First-principles data

We ran r2SCAN+rVV10 on amorphous B$_{15.9}$Si$_{13.7}$Y$_{13.3}$O$_{28.5}$N$_{28.5}$ (remark: a learned potential made the glass) and found that its longitudinal speed of sound is 6.49 km/s and its transverse speed of sound is 3.47 km/s. We ran HSE on Sr$_3$Sc$_2$O$_5$Br$_2$ (space group #139) and found that its calculated band gap is 5.80 eV. When KNpVCl6 (space group P-31c) is calculated with r2SCAN+U, the site moments (Np) is 3.71 μB and the site moments (V) is 2.51 μB. When Rb2Fe(SO4)2·6H2O (space group P21/c) is calculated with r2SCAN+U shifted to the HSE06 gap, the onset of direct absorption at 1 per μm is 6.47 eV, the calculated onset above band gap is 2.18 eV, the onset of direct absorption at 10 per μm is 8.17 eV, the direct absorption at 589 nm is 0.00 per μm and the efficiency of an ideal solar cell 0.5 μm thick by direct absorption is 0.0 %. We ran rev-vdW-DF2 on a (11-20)-oriented surface of BaGa$_5$ (space group #191) (9.1-Å-thick slab) (remark: doubtful) and found that its density of states within about 0.2 eV of the Fermi level is 0.489 states/eV per atom. We ran r²SCAN on Cr2Rh5Ir (space group Amm2) (remark: metallic, and in good metals electrons carry most of the heat) and found that its bulk over shear modulus is 2.06, its longitudinal sound speed is 5.68 km/s, its transverse sound speed is 3.08 km/s, its mean sound speed is 3.44 km/s, its Debye temperature is 430 K and its minimum lattice thermal conductivity is 1.2 W/(m K). When Tl3Pb2US6 (space group C2/m) is calculated with r2SCAN+rVV10, the mean Bader charge (Tl) is 0.61 e, the mean Bader charge (Pb) is 1.07 e, the mean Bader charge (U) is 2.13 e and the mean Bader charge (S) is -1.02 e. When Cu$_3$ScSe$_3$ (space group #148) is calculated with HSE, the calculated least direct gap is 1.91 eV, the density is 5.95 g/cm³ and the energy above competing phases is -10 meV/atom. In the lab, Cu3ScSe3 (trigonal, P-3) shows a density of 6.5 g/cm³ (X-ray). When CaAs$_2$O$_6$ (space group #12) is calculated with DFT-LDA, the hole mass (harmonic mean over directions) is 1.887 m_e. When v$_{\mathrm{Ca}}$ in orthorhombic Ca$_2$Ge (4c site (0.02, 0.25, 0.18), most favorable growth conditions for this defect) is calculated with r2SCAN with HSE06 band edges, the formation energy with Fermi level in mid gap is 1.10 eV. When Cd$_2$ZnSeTe$_2$ (space group #44) is calculated with r²SCAN (remark: without LO-TO splitting), the top optical phonon is 183 cm⁻¹. We ran r²SCAN on TiMoN$_2$ (space group #123) (remark: has imaginary modes; without LO-TO splitting) and found that its top optical phonon is 522 cm⁻¹. When a self-trapped electron in MgMo3S4 (space group P-1) is calculated with r²SCAN (remark: no self-trapped carrier was found), the trapping energy is 0.00 eV. We ran r2SCAN with HSE06 band edges on P$_{\mathrm{N}}$ in Ba$_2$NH (space group #166) and found that its unpaired electrons (charge +3) is 1, its unpaired electrons (charge +2) is 0.00 and its unpaired electrons (charge 0) is 0.00. We ran r2SCAN+U on CuFeO$_2$ (space group #33) and found that its volume is 11.9 Å³ per atom. Measurements on CuFeO2 (R-3m) find a volume of 11.41 Å³/atom (diffraction). When Al2BP3 (space group P3m1) (-0.5% biaxial strain in the (0001) plane) is calculated with HSE, the calculated smallest direct gap is 2.171 eV. When TiCoPdGa (space group #216) is calculated with r²SCAN, the plasma frequency is 3.10 eV, the rms Fermi velocity is 3.68 ×10⁵ m/s and the resistivity times mean free path is 19.1 ×10⁻¹⁶ Ω m². When antifluorite Na$_2$Te (lattice parameters and atomic positions from r2SCAN+rVV10) is calculated with G₀W₀@HSE06, the calculated band gap is 4.11 eV. We ran r2SCAN+SOC on mobile electrons in Sb$_2$F$_7$ (space group #11) and found that its highest power factor over relaxation time (300 K) is 9.1 ×10¹⁰ W/(m K² s), its highest power factor over relaxation time (600 K) is 13 ×10¹⁰ W/(m K² s) and its highest power factor over relaxation time (900 K) is 14 ×10¹⁰ W/(m K² s). When Si on Ga's site in In7GaP8 (space group F-43m) is calculated with r2SCAN+rVV10 with HSE06 band edges, the transition level above valence band (+1/0) is 1.40 eV and the transition level below conduction band (+1/0) is 0.01 eV. When La on Zr's site next to interstitial F in monoclinic ZrO2 (space group P21/c) is calculated with HSE (remark: the host may rearrange around La_Zr–F_i(0)), the metastable transition level above valence band (0/-1) is 2.44 eV and the metastable transition level below conduction band (0/-1) is 2.77 eV. We ran r²SCAN on TiV$_2$PdN (space group #123) and found that its elastic constant (C11) is 383 GPa, its elastic constant (C12) is 110 GPa, its elastic constant (C13) is 105 GPa, its elastic constant (C33) is 388 GPa, its elastic constant (C44) is 97.3 GPa and its elastic constant (C66) is 97.5 GPa. We ran GGA-PBEsol on InAl5As3P3 (space group P3m1) and found that its bulk modulus is 76 GPa. When CaB$_2$O$_4$-I is calculated with r²SCAN, the energy of formation is -2.91 eV per atom. In the lab, it shows a formation enthalpy of -2027.1 kJ/mol (298 K).